Simulation summary

Cs₂Po (P4/nmm, no. 129)
functional: HSE06
theoretical minimum direct band gap: 2.00 eV

CaHgO2 (R-3m)
functional: HSE06
theoretical minimum direct band gap: 4.31 eV
density: 6.48 g/cm3
energy above the convex hull of competing phases: -129 meV atom⁻¹

AlOBr (aluminum oxybromide) (Pmmn, no. 59)
functional: r2SCAN
theoretical minimum direct band gap: 5.30 eV

Ba₃Lu₄(PO₄)₆ (P2₁, no. 4)
functional: r2SCAN
theoretical minimum direct band gap: 5.61 eV

Ge₂(OH)Br (Cm, no. 8)
functional: HSE06
theoretical minimum direct band gap: 1.02 eV

Li₂ZnSiSe₄ (I4̄, no. 82)
functional: HSEsol
theoretical minimum direct band gap: 3.67 eV
density: 3.96 g/cm3
energy above the convex hull of competing phases: -13 meV atom⁻¹

NaB₂F₇ (P2₁/m, no. 11)
functional: PBE
theoretical minimum direct band gap: 7.89 eV

H₃B₇O₉ (C2, no. 5)
functional: PBE
theoretical minimum direct band gap: 5.75 eV

RbMnF₄ (P4/mbm, no. 127)
functional: r2SCAN+U
theoretical minimum direct band gap: 1.89 eV

Li5CrMn3P4 (Cm)
functional: r2SCAN
theoretical minimum direct band gap: 0.71 eV

Pb₃(PF₆)F₅ (Amm2, no. 38)
functional: HSE06
theoretical minimum direct band gap: 6.38 eV

AgBiP₂S₆ (R3, no. 146)
functional: HSE06
theoretical minimum direct band gap: 3.29 eV
density: 3.59 g/cm3
energy above the convex hull of competing phases: -14 meV atom⁻¹
experiment: AgBiP2S6 (P-1): band gap 1.7 eV (powder, 295 K, diffuse reflectance)